formula  space group  system  method  remark  top zone-centre optical mode [1/cm]  experimental value
monoclinic Ag2HgGeS3Te  Cm, no. 8  under biaxial strain of +1.5% in the (001) plane  optPBE-vdW  without LO-TO splitting  329  -
LaCuGe  P-6m2  -0.75% biaxial strain in the (0001) plane  DFT (PBEsol)  without LO-TO splitting  232  -
stannite Ag2ZnSnS4  -  +1.5% (001) biaxial strain, out-of-plane dimension fixed  BEEF-vdW  without LO-TO splitting  301  -
tetragonal Cu2InAlS4  I-42m, no. 121  -3% uniaxial deformation along [001]  DFT (r2SCAN)  without LO-TO splitting  450  -
monoclinic HfMoO4  C2/m, no. 12  -  r²SCAN+U  without LO-TO splitting  795  -
Zn4S3Se  P-4m2  at 8 GPa  CHGNet 0.3.0 (machine-learned potential)  without LO-TO splitting  363  -
trigonal Bi3RuSc2O9  P-3m1, no. 164  -  DFT (PBEsol)  without LO-TO splitting  781  -
monoclinic Pb5SnS2Te4  Pm, no. 6  under biaxial strain of -3.6% in the (100) plane  DFT (PBEsol)  without LO-TO splitting  191  -
CdBiSbF8  Cm  -  PET-MAD-S 1.6+D3(BJ) (machine-learned potential)  without LO-TO splitting  547  -
trigonal CdHg3Zn4S8  P3m1, no. 156  -  Stillinger-Weber (force field)  without LO-TO splitting  451  -
fluorite-type CrO2  Fm-3m, no. 225  -  DFT (r2SCAN)  without LO-TO splitting  630  CrO2 (P42/mnm): highest zone-centre phonon 682 cm⁻¹ (polarized Raman spectroscopy)
orthorhombic RuB  Immm, no. 71  -  DFT (r2SCAN)  without LO-TO splitting  800  -
monoclinic Sc8MnCu2  C2/m, no. 12  -  MACE-MPA-0 (machine-learned potential)  without LO-TO splitting  222  -
tetragonal PtPdCd4  P4/mmm, no. 123  -  PET-OMat-S (machine-learned potential)  without LO-TO splitting  151  -
MgSb2O4  P42/mbc  -  DFT (r2SCAN)  without LO-TO splitting  751  -
rhombohedral Zn2Ni3As  R-3m, no. 166  -  MACE-MPA-0 (machine-learned potential)  without LO-TO splitting  366  -
tetragonal MgNbCo2  P4/mmm, no. 123  -  HSEsol  without LO-TO splitting  280  -
hexagonal Ca3NBi  P63/mmc, no. 194  -  DFT (r2SCAN)  without LO-TO splitting  602  -
trigonal InGa5P5Sb  P3m1, no. 156  under biaxial strain of -1.2% in the (0001) plane  DFT (PBEsol)  without LO-TO splitting  374  -
Cs2SnS3  C2/m  -  r²SCAN+rVV10  without LO-TO splitting  389  -
monoclinic CoInF5  C2/c, no. 15  -  r²SCAN+U  without LO-TO splitting  589  -
trigonal InAl2AsSb2  P3m1, no. 156  -  DFT (PBEsol)  without LO-TO splitting  323  -
Nb5Ga  P2/m  +1.5% uniaxial strain along [100]  DFT (r2SCAN)  without LO-TO splitting  237  -
monoclinic LaAuSO2  P21, no. 4  under biaxial strain of -2.4% in the (001) plane  DFT (PBEsol)  without LO-TO splitting  575  -
UNi5  F-43m  +3% biaxial strain in the (001) plane  GAM  without LO-TO splitting  359  -
tetragonal MgCeSn  I4/mmm, no. 139  -  hybrid DFT (HSE06)  doubtful; without LO-TO splitting  224  -
cubic CsAu  Fm-3m, no. 225  -  DFT (r2SCAN)  without LO-TO splitting  55  -
fluorite CdF2  -  -  vdW-DF3-opt2  without LO-TO splitting  303  highest zone-centre phonon 315 cm⁻¹ (300 K, Raman scattering)
tetragonal FeRhSi2  P4/mmm, no. 123  at the lattice parameters of FeCoSi2  DFT (PBEsol)  without LO-TO splitting  440  -
Gd2Ge2O7  Fd-3m  -  DFT (r2SCAN)  without LO-TO splitting  725  -
monoclinic BaAgNiF6  C2, no. 5  -  r²SCAN+U  without LO-TO splitting  440  -
Hg3SnSeTe3  R3m  -  MACE-MPA-0 (machine-learned potential)  without LO-TO splitting  120  -